MS0 run on epsilon1-Cu3Ge in Pmmn finished: N(E) within ~0.2 eV of EF = 0.269 states/eV per atom
DFT-r2SCAN run on orthorhombic BaPdAl3 in Cmcm finished: shear modulus = 35.3 GPa, Young's modulus = 89.7 GPa, Poisson's ratio (μ) = 0.27, density ρ = 4.83 g/cc, bulk modulus = 65.2 GPa, A^U = 0.50
DFT-HSE06 run on tetragonal Ti3FeRh2(101) surface in P4/mmm, 11.2 Å film finished: N(E) within ~0.2 eV of EF = 0.348 states/eV per atom
DFT-HSE06 run on Cr2SiO4 in Fddd finished: atomic volume = 11 Å3/atom; vs expt.: volume 10.89 Å³/atom (diffraction)
DFT-HSE06 run on vysotskite (palladium sulfide), Nd-on-Pd substitution, Wyckoff position 4j (0.47, 0.26, 0) (remark: further charges may be stable; 4f levels left out) finished: E(+1/0) - E_VBM = 0.83 eV, E_CBM - E(+1/0) = 0.02 eV
DFT-r2SCAN run on NaV2AsO8 in C2/m finished: number of electrons in occupied 2p states per O atom = 4.8, normalized first moment of the occupied O 2p projected density of states about the VBM = -2.40 eV
DFT-r2SCAN run on rhombohedral HfTa(PO4)3 in R3c finished: theoretical minimum direct band gap = 4.38 eV, theoretical fundamental gap including spin–orbit effects = 4.28 eV
r2SCAN shifted to the HSE06 gap run on Fr5TlF6 in C2/m finished: long-wavelength refractive index = 1.65, ε∞ = 2.73, refractive index at 589 nm = 1.67, zero-frequency electronic birefringence Δn(0) = 0.001, birefringence at a wavelength of 589 nm = 0.001, Abbe value = 47
DFT-r2SCAN run on Ni6GaAl5 in Cmmm finished: interband part of Im ε(ω) at a photon energy of 0.5 eV = 6.8, interband part of Im ε(ω) at a photon energy of 0.75 eV = 2.2, interband part of Im ε(ω) at a photon energy of 1 eV = 1.6, interband part of Im ε(ω) at a photon energy of 1.25 eV = 3.4, interband part of Im ε(ω) at a photon energy of 1.5 eV = 3.9, interband part of Im ε(ω) at a photon energy of 2 eV = 6.0
DFT-r2SCAN run on cubic K2MgNpO6 in Fm-3m finished: absorption cross section per unit volume of a small sphere in water from 400 to 700 nm = 13 μm²/μm³, absorption cross section per unit volume of a small sphere in water from 700 to 1350 nm = 4.9 μm²/μm³
DFT-r2SCAN run on HfRhAu2 in Pmmn finished: distance between nearest gold atoms = 2.72 angstrom, first-neighbor distance r(Hf–Rh) = 2.74 angstrom
a dielectric-dependent hybrid with spin–orbit coupling run on junction between SrSnO3 and Sr0.5Ca0.5Zr0.5Hf0.5O3 on SrSn0.75Ti0.25O3(001) finished: VBO (SrSnO3 relative to Sr0.5Ca0.5Zr0.5Hf0.5O3) = -0.208 eV, theoretical energy gap of SrSnO3 = 4.44 eV, theoretical energy gap of Sr0.5Ca0.5Zr0.5Hf0.5O3 = 6.20 eV
DFT-r2SCAN run on monoclinic RbAgAu2Se2 in C2/m, on the lattice of CsAgAu2Se2 finished: min. optical phonon freq. at Γ (imag. as negative) = 33.16 1/cm, average electronic part of the relative permittivity = 4.992, polarization-averaged long-wavelength refractive index = 2.234
r2SCAN+U+rVV10 run on trigonal Mn2PdO6 in P-31m finished: mean onsite force constant of the manganese atoms = 430 N/m, mean onsite force constant of the palladium atoms = 627 N/m, mean onsite force constant of the oxygen atoms = 247 N/m
r2SCAN with spin–orbit coupling run on ZnC4N2H4I2 in P21/m, electrons finished: absolute Seebeck coefficient S(T = 900 K) at doping level N = 1e+18 cm⁻³ = -756 μV/K, absolute Seebeck coefficient S(T = 900 K) at doping level N = 1e+19 cm⁻³ = -558 μV/K, absolute Seebeck coefficient S(T = 900 K) at doping level N = 1e+20 cm⁻³ = -359 μV/K, absolute Seebeck coefficient S(T = 900 K) at doping level N = 1e+21 cm⁻³ = -156 μV/K
DFT-r2SCAN run on orthorhombic Ca2Cu3 in Immm finished: interband part of Im ε(ω) at a photon energy of 0.5 eV = 77, interband part of Im ε(ω) at a photon energy of 0.75 eV = 46, interband part of Im ε(ω) at a photon energy of 1 eV = 23, interband part of Im ε(ω) at a photon energy of 1.25 eV = 17, interband part of Im ε(ω) at a photon energy of 1.5 eV = 14, interband part of Im ε(ω) at a photon energy of 2 eV = 8.3
r2SCAN+rVV10 with HSE06 band edges run on C2/c Y2SiO5(20-1)/P-3m1 ZrS2(0001) heterointerface finished: VBO (Y2SiO5 relative to ZrS2) = -1.79 eV, CBO (Y2SiO5 relative to ZrS2) = 3.10 eV
DFT-r2SCAN run on orthorhombic Hf2Ni3Si4 in Cmce (remark: metallic, and in good metals electrons carry most of the heat) finished: B/G = 1.84, longitudinal acoustic velocity = 6.07 km/s, vt = 3.41 km/s, average speed of sound = 3.79 km/s, Debye temperature = 477 K, amorphous limit of the lattice thermal conductivity = 1.3 W m-1 K-1
DFT-r2SCAN run on PtSbP in P21/c finished: theoretical fundamental gap including spin–orbit effects = 0.00 eV
r2SCAN with spin–orbit coupling run on chalcopyrite silver gallium sulfide, holes in the valence band finished: absolute Seebeck coefficient S(T = 900 K) at doping level N = 1e+18 cm⁻³ = 775 μV/K, absolute Seebeck coefficient S(T = 900 K) at doping level N = 1e+19 cm⁻³ = 577 μV/K, absolute Seebeck coefficient S(T = 900 K) at doping level N = 1e+20 cm⁻³ = 380 μV/K, absolute Seebeck coefficient S(T = 900 K) at doping level N = 1e+21 cm⁻³ = 192 μV/K
r2SCAN with spin–orbit coupling run on AgBi2InS5 in Cmc21 (remark: The undoped crystal's own electrons and holes change the coefficient by 10 μV/K or more up to 10¹⁸ per cm³ at 900 K, and the second set's often at heavier doping and lower temperature too. Those values hang on the gap, and on giving electrons and holes the same relaxation time. r2SCAN usually makes a gap too narrow. HSE06 gives these bands a gap of 1.51 eV) finished: Seebeck coefficient S (undoped, DOS scattering, 600 K) = -523 μV/K, Seebeck coefficient S (undoped, DOS scattering, 900 K) = -278 μV/K
r2SCAN+U run on SrCoP2O7 in P21/c, at 600 K finished: a-axis κph within one 100 nm crystallite = 1.4 W m-1 K-1, lattice thermal conductivity κL of an individual 100 nm crystallite along the b axis = 1.5 W m-1 K-1, phonon thermal conductivity in the c direction inside one 100 nm grain = 1.3 W m-1 K-1
r2SCAN shifted to the HSE06 gap run on RbAtF2 in R-3m finished: no(589 nm) = 1.60, refractive index for 589 nm light polarised parallel to the c-axis = 1.76
r2SCAN+rVV10 run on triclinic AlBr4 in P-1, H_i⁰, 30-atom cell, from the pure elements (remark: doubtful: it includes the strain energy of another functional's geometry) finished: E_form = 2.2 eV
r2SCAN+rVV10 run on a-Si0.73B0.27O0.4N0.98 (remark: a learned potential made the glass) finished: density ρ = 2.695 g/cc, Young's modulus = 185 GPa, average cation coordination = 3.73, mean bond length = 1.653 angstrom, energy of formation = -1.46 eV/atom
r2SCAN+rVV10 run on cubic Co2NbGa in Fm-3m finished: magnetic moment = 0.5 Bohr magnetons per atom; vs expt.: saturation moment per atom 0.347 μB (at 4.2 or 5 K)
r2SCAN+rVV10 run on Tl2TeS3 in Pnma, at 300 K finished: κph = 0.61 W m-1 K-1, isotopically pure κph = 0.61 W m-1 K-1, lattice thermal conductivity of a polycrystal with 100 nm grains = 0.52 W m-1 K-1, lattice thermal diffusivity αL = 0.42 mm²/s, volumetric heat capacity at constant volume = 1.45 MJ/(m³ K), specific-heat-weighted anharmonic phonon linewidth in percent of frequency = 5.7
DFT-r2SCAN run on Sr2Ir2GaSi in P4mm finished: atomic volume = 23 Å3/atom
r2SCAN+rVV10 run on orthorhombic MnSbSe2Br in Pnma finished: specific heat at constant volume at 298 K = 0.291 J/g·K
DFT-r2SCAN run on BiIn2MoO8 in Cmmm finished: DOS(EF) = 0.13 per eV per atom
r2SCAN+U run on triclinic LiFeV(P2O7)2 in P1 finished: V-site Vzz = 6.88 ×10²¹ V/m², η of the EFG at V = 0.41, magnitude of CQ(V) = 8.66 MHz, highest NQR transition frequency for V = 1.82 MHz
DFT-r2SCAN run on orthorhombic dicalcium silicide finished: E_f = -0.5 eV/atom; vs expt.: formation enthalpy -168 kJ/mol (powder, 298 K, Knudsen effusion mass spectrometry and microbalance)